Simulation summary

Formula  Space group  System  Method  Remark  Result  experimental value
ordered Hf0.5Zr0.5Ge2  Amm2  -  DFT (r2SCAN)  -  shear modulus 77.6 GPa; Young's modulus 191 GPa; Poisson ratio 0.23; density 8.60 g/cm³; hydrostatic bulk modulus 118 GPa; universal anisotropy index 0.21  -
intermetallic ScZnGa2  Cmcm  -  DFT (r2SCAN)  -  volume 17.1 Å³ per atom  -
glassy In2O3  -  substitutional Ge impurity at the In site (Ge_In)  hybrid DFT (HSE06)  this method missed its lab check; a learned potential made the glass; only 2 of 6 sites gave a value  standard deviation over sites of the vertical level above valence band (charge -1 to 0) 0.25 eV  -
TlCe(CO3)2  C2/c  -  r2SCAN+U  -  energy of formation -2.16 eV per atom  -
CaBiO3 (calcium bismuth oxide)  R3  hole carriers  r2SCAN with spin–orbit coupling  The holes are so heavy that they may hop rather than move in bands, which the calculation assumes  highest power factor over relaxation time (300 K) 10 ×10¹⁰ W/(m K² s); highest power factor over relaxation time (600 K) 11 ×10¹⁰ W/(m K² s); highest power factor over relaxation time (900 K) 10 ×10¹⁰ W/(m K² s)  -
CaV5O7 (calcium vanadium oxide)  P21  -  r2SCAN+U  -  density 5.00 g/cm³; energy above competing phases 17 meV/atom  -
PdS2  R-3m  -  hybrid DFT (HSE06)  -  computed least direct gap 1.39 eV  -
LaUZn2Sb2O2  P4mm  -  DFT (r2SCAN)  -  volume 20.8 Å³ per atom  -
Sc3WC3 (scandium tungsten carbide)  Cmcm  -  DFT (r2SCAN)  -  interband ε2 (3 eV) 9.1; interband ε2 (5 eV) 8.6  -
Al31NbO48  R3  -  DFT (r2SCAN)  -  energy of formation -3.25 eV per atom  -
C14H14N2O4Zn  P-1  -  r2SCAN+rVV10 shifted to the HSE06 gap  -  refractive index at long wavelengths 1.72; electronic permittivity 2.97; refractive index at 589 nm 1.76; birefringence at long wavelengths 0.302; birefringence at 589 nm 0.344; Abbe number 25  -
NaCd4P3 (sodium cadmium phosphide)  R-3m  mobile electrons  r2SCAN with spin–orbit coupling  The undoped crystal's own electrons and holes change the coefficient by 10 μV/K or more up to 10¹⁸ per cm³ at 600 K and up to 10¹⁸ at 900 K, and the second set's often at heavier doping and lower temperature too. Those values hang on the gap, and on giving electrons and holes the same relaxation time. r2SCAN usually makes a gap too narrow. HSE06 gives these bands a gap of 0.65 eV  highest power factor over relaxation time (300 K) 6.9 ×10¹⁰ W/(m K² s); highest power factor over relaxation time (600 K) 28 ×10¹⁰ W/(m K² s); highest power factor over relaxation time (900 K) 54 ×10¹⁰ W/(m K² s)  -
CsCO3  R-3c  -  MS2  -  volume 23.6 Å³ per atom  -
zirconium nickel tin half-Heusler  -  -  r2SCANh  -  computed least direct gap 1.52 eV; computed band gap with spin-orbit coupling 0.88 eV; density 7.87 g/cm³; energy above competing phases -221 meV/atom  smallest direct gap 1.0 eV (half-Heusler, single crystal, optical reflectivity with Kramers-Kronig analysis), band gap 0.66 eV (half-Heusler, single crystal, ARPES), density 7.81 g/cm³ (MgAgAs type, X-ray density, X-ray powder diffraction)
BaScHO2  P3221  -  DFT (r2SCAN)  -  energy above hull 0.0 meV/atom; cohesive energy 5.56 eV/atom; density 4.97 g/cm³  -
Ni (nickel)  Fm-3m  migration of the Ti_Ni–V_Ni pair, fcc  DFT (r2SCAN)  -  migration barrier (in all three dimensions) 1.23 eV; top of the highest hop in which the guest moves 0.55 eV; activation energy of diffusion 2.64 eV; vacancy formation energy 1.52 eV; solute-vacancy binding energy (positive if they attract) 0.11 eV  Ni (Fm-3m): activation energy of diffusion 257 kJ/mol (for Ti, dilute)
intermetallic Co2Ni3  I4/mmm  -  DFT (r2SCAN)  -  mean Bader basin volume (Co) 10.4 Å³; mean Bader basin volume (Ni) 10.7 Å³  -
Bi  I4/mmm  -  r2SCAN+rVV10  -  unscreened plasma energy of free electrons 9.01 eV; least unscreened plasma energy over polarisations 5.04 eV; lowest plasmon 5.51 eV; plasmonic quality −ε1/ε2 at 633 nm 1.8; sunlight absorbed by an opaque piece 19 %  -
In2S (indium(I) sulfide)  R-3m  (10-11) facet  r2SCAN+rVV10  -  work function 3.81 eV  -
V2RuSi (vanadium ruthenium silicide)  Ama2  -  DFT (r2SCAN)  -  states at the Fermi level 0.54 per eV per atom  -
BaMnO3  P63cm  at 600 K  r2SCAN+U  -  lattice thermal conductivity within one 100 nm grain (a) 1.2 W/(m K); lattice thermal conductivity within one 100 nm grain (b) 1.2 W/(m K); lattice thermal conductivity within one 100 nm grain (c) 14 W/(m K)  -
HgZn2SeTe2  Imm2  -  DFT (PBEsol)  -  shear modulus (Hill average) 20.37 GPa; Young's modulus (Hill average) 53.90 GPa; Poisson's ratio (Hill average) 0.323; longitudinal speed of sound in a polycrystal 3.447 km/s; transverse speed of sound in a polycrystal 1.762 km/s  -
Rb4TlO3 (rubidium thallium oxide)  Cc  -  r2SCAN+rVV10  -  energy of formation -1.13 eV per atom  -
glassy arsenic-tellurium-selenium (22 at.% As, 66 at.% Te and 12 at.% Se)  -  -  r2SCAN+rVV10  a learned potential made the glass; its conductivities tend to be high  Cahill-Pohl minimum thermal conductivity at 300 K 0.24 W/(m K); Cahill-Pohl minimum thermal conductivity at high temperature 0.24 W/(m K); longitudinal speed of sound 2.18 km/s; transverse speed of sound 1.19 km/s  -